Calculated properties

| formula | symmetry | case | functional | remark | result | observed |
|---|---|---|---|---|---|---|
| Cs2W(O2)4 | P21/c | - | r²SCAN | - | E_above_hull 268 meV atom⁻¹; cohesive energy (E_coh) 4.17 eV per atom; ρ 4.79 g/cm³; heat of formation with spin-orbit effects included -1.249 eV per atom | - |
| scandium tantalate | #30 | - | r²SCAN | - | vibrational free energy at 50 K 70 meV atom⁻¹; vibrational free energy at 100 K 69 meV atom⁻¹; vibrational free energy at 200 K 62 meV atom⁻¹; vibrational free energy at 298 K 47 meV atom⁻¹; vibrational free energy at 600 K -33 meV atom⁻¹; vibrational free energy at 1000 K -194 meV atom⁻¹ | - |
| Bi3Se4 | #166 | - | optB86b-vdW | doubtful: it includes the strain energy of another functional's geometry | formation energy per atom -0.32 eV per atom | formation enthalpy -204.5 kJ/mol (powder, 298 K, EMF of concentration cells) |
| Sr4Ag9In13 | #187 | - | r²SCAN | - | plasma frequency 3.73 eV; Fermi-surface rms average of vF 5.62 ×10⁵ m/s; bulk resistivity × electron mean free path 21.1 ×10⁻¹⁶ Ω m²; plasma frequency along the direction where it is lowest 2.91 eV; maximum plasma frequency 4.98 eV; ρ0λ along the best axis 12.4 ×10⁻¹⁶ Ω m² | - |
| Sc4Zr5 | I4/mmm | - | r²SCAN | - | interband ε2 averaged over 800–2500 nm 45 | - |
| In4Se | #87 | - | r2SCAN+rVV10 | - | resistivity–mean free path product along the worst axis 15.3 ×10⁻¹⁶ Ω m² | - |
| HfNi2B4 | #71 | - | r²SCAN | - | plasma frequency 3.57 eV; Fermi-surface rms average of vF 3.24 ×10⁵ m/s; bulk resistivity × electron mean free path 14.7 ×10⁻¹⁶ Ω m²; plasma frequency along the direction where it is lowest 3.20 eV; maximum plasma frequency 3.79 eV; ρ0λ along the best axis 12.9 ×10⁻¹⁶ Ω m² | - |
| TaTe4 | P4/mcc | - | HISS+SOC | - | average volume per atom 29.3 A^3/atom | TaTe4 (P4cc): volume 28.89 Å³/atom (diffraction) |
| La2MoC2 | #136 | - | r²SCAN | - | ⟨V_Bader⟩(La) 22.6 Å^3; ⟨V_Bader⟩(Mo) 17.3 Å^3; ⟨V_Bader⟩(C) 14.4 Å^3 | - |
| PbSnTe2 | R3m | +1.2% uniaxial strain along [1-100] | CHGNet 0.3.0 (machine-learned potential) | - | lowest zone-center optical phonon frequency (negative if imaginary) 13.85 1/cm | - |
| Ni0.75Zn0.25Pt | P4/mmm | random alloy | r²SCAN | - | average NN distance d(Ni–Ni) 2.74 Å; mean nearest-neighbour Ni–Zn distance 2.74 Å; mean nearest-neighbour Ni–Pt distance 2.63 Å; average NN distance d(Zn–Zn) 2.84 Å; mean nearest-neighbour Zn–Pt distance 2.65 Å | - |
| SrAl2Sb2O7 | R32 | N on O's site, site 18f at -0.0 0.61 0.07, in the growth that favours it most | r2SCAN with HSE06 band edges | - | formation energy in the +1 charge state with the Fermi level at the valence band maximum 3.38 eV; formation energy in the 0 charge state with the Fermi level at the valence band maximum 3.50 eV; formation energy in the -1 charge state with the Fermi level at the valence band maximum 5.54 eV | - |